DFT results

Formula; Symmetry; Case; Method; Remark; Result; experiment
Mn3F8; #9; -; r2SCAN+U+rVV10; -; "in-plane hole mass 8.7 m0; hole density-of-states effective mass 9.7 m0; effective density of states in the valence band at room temperature 7.5e+20 per cm³; VB1–VB2 splitting in the spin channel of the VBM 0.00 eV; separation of the valence-band edges of the two spin channels 2.50 eV"; -
Y7Rh2Se2; #44; -; DFT (r2SCAN); -; "volume-normalized absorption cross section of a small nanosphere in water (400–700 nm) 19 μm²/μm³; volume-normalized absorption cross section of a small nanosphere in water (700–1350 nm) 6.8 μm²/μm³"; -
ScAg4Al; F-43m; on the lattice of ScCu4Al; DFT (r2SCAN); -; minimum optical phonon frequency ω_min at the Γ point (imaginary modes negative) -105.3 cm-1; -
PdAu5In2; Pbam; neutral Au vacancy (site 3 of 3), 32-atom cell; BEEF-vdW; -; density of states N(E) averaged over approximately E_F ± 0.4 eV 0.347 states/eV per atom; -
SrLaIn4; #44; -; DFT (r2SCAN); -; maximum ρλ over the transport axes 35.2 ×10⁻¹⁶ Ω m²; -
Na2AuSb; Cmcm; -; r2SCAN+rVV10 shifted to the HSE06 gap; -; "computed onset–gap separation (E_onset − E_gap) 0.36 eV; energy at which direct absorption first reaches 10 per micrometre 1.13 eV; α at 589 nm (direct transitions only) 34 per μm; maximum theoretical PV efficiency for a 0.5-micrometer-thick absorber (direct absorption only) 18.2 %"; -
pyrite-type RhSe2; -; -; r2SCAN0; -; computed band gap 0.00 eV; RhSe2 (phase not stated): optical gap 0.6 eV (300 K, direct)
TiFe3; #225; -; DFT (r2SCAN); -; "Ti 3d partial density of states at the Fermi level per eV per Ti atom 0.48; Fe 3d partial density of states at the Fermi level per eV per Fe atom 0.57"; -
Fm-3m Pt(110) on Pm-3m MgAu(110); -; -; r2SCAN+rVV10; -; "interfacial work of separation 3.38 J/m^2; shortest distance across the interface 2.52 angstrom; Φ(film) − Φ(substrate) 1.25 eV"; -
C4H16Br3CeO4; P-1; -; r2SCAN+rVV10; -; net spin moment 0.04 μB per atom; -
MgBr2·H2O; #62; -; r2SCAN+rVV10; -; "E_above_hull 0.0 meV atom⁻¹; E_coh 3.49 eV atom⁻¹; volumetric mass density 3.24 g/cm³"; -
A15 Nb3Pb; Pm-3n; -; SCAN; -; E_form -0.02 eV atom⁻¹; formation enthalpy -41.6 kJ/mol (high-temperature direct synthesis calorimetry)
Ba3FeSn2O9; #164; -; r2SCAN+U; -; "shear modulus μ 82.7 GPa; Young's modulus E 210 GPa; Poisson coefficient 0.27; volumetric mass density 6.92 g/cm³; incompressibility K 149 GPa; universal anisotropy 0.30"; -
HoMg(110) (Pm-3m)/Te(10-10) (P3_121); -; -; r2SCAN+rVV10; -; "shortest distance across the interface 2.71 angstrom; interface dipole Δ -0.94 eV"; -
SnSe3; #11; -; r2SCAN+SOC; The undoped crystal's own electrons and holes change the coefficient by 10 μV/K or more up to 10²⁰ per cm³ at 300 K, up to 10²⁰ at 600 K and up to 10²¹ at 900 K, and the second set's often at heavier doping and lower temperature too. Those values hang on the overlap, and on giving electrons and holes the same relaxation time. r2SCAN can close a real gap. HSE06 gives these bands no gap; "σ/τ (undoped, best-conducting axis, 300 K) 56 ×10¹⁸ per Ω m s; σ/τ (undoped, best-conducting axis, 600 K) 61 ×10¹⁸ per Ω m s; σ/τ (undoped, best-conducting axis, 900 K) 69 ×10¹⁸ per Ω m s; undoped electrical conductivity normalised by relaxation time τ (second principal axis, 300 K) 49 ×10¹⁸ per Ω m s; undoped electrical conductivity normalised by relaxation time τ (second principal axis, 600 K) 55 ×10¹⁸ per Ω m s; undoped electrical conductivity normalised by relaxation time τ (second principal axis, 900 K) 65 ×10¹⁸ per Ω m s"; -
BaBi2O5; #63; -; DFT (r2SCAN); -; "per-atom electron population of the occupied Ba(5p) states 5.9; occupied Ba 5p band centre relative to E_F -11.77 eV; per-atom electron population of the occupied Bi(6s) states 1.4; occupied Bi 6s band centre relative to E_F -9.06 eV; per-atom electron population of the occupied Bi(6p) states 1.2; occupied Bi 6p band centre relative to E_F -4.63 eV"; -
TiCu4ZnGa2; #123; -; DFT (r2SCAN); -; "per-atom electron population of the occupied Ti(3d) states 3.0; occupied Ti 3d band centre relative to E_F -1.85 eV; per-atom electron population of the occupied Cu(3d) states 9.7; occupied Cu 3d band centre relative to E_F -3.65 eV; per-atom electron population of the occupied Zn(3d) states 10; occupied Zn 3d band centre relative to E_F -8.03 eV"; -
GeP2Se6; #146; absolute temperature 600 K; r2SCAN+rVV10; -; "cubic anharmonicity of the forces at classical thermal amplitudes as a percentage of the harmonic term 25; four-phonon share of heat-carrying phonon scattering in per cent 11; off-diagonal contribution to lattice thermal conductivity in percent 9"; -
Ag2Au6Zn3; #12; -; DFT (r2SCAN); -; average interband ε₂ between 800 and 2500 nm 36; -
CsUP3O11; #14; -; DFT (r2SCAN); -; "E_above_hull 0.0 meV atom⁻¹; E_coh 5.60 eV atom⁻¹; volumetric mass density 4.22 g/cm³; heat of formation with spin-orbit effects included -2.635 eV atom⁻¹"; -
KTa(PO4)2; #147; -; DFT (r2SCAN); -; ab-plane effective electron mass 1.9 m0; -
(111)-oriented Ra2Si surface; #225; 9.3 Å slab; HSE12s; -; density of states N(E) averaged over approximately E_F ± 0.2 eV 0.530 states/eV per atom; -
Pd10Sn2TeSe3; #38; -; r2SCAN+D3(BJ); -; E_form -0.43 eV atom⁻¹; -
CuAg; P-3m1; -; PET-OMat-S (machine-learned potential); -; "C44 27.40 GPa; ν (Hill average) 0.372; polycrystalline longitudinal sound velocity 3.946 km/s; transverse wave speed c_T in a polycrystalline solid 1.782 km/s; elastic Debye temperature θ_D 242.5 K"; -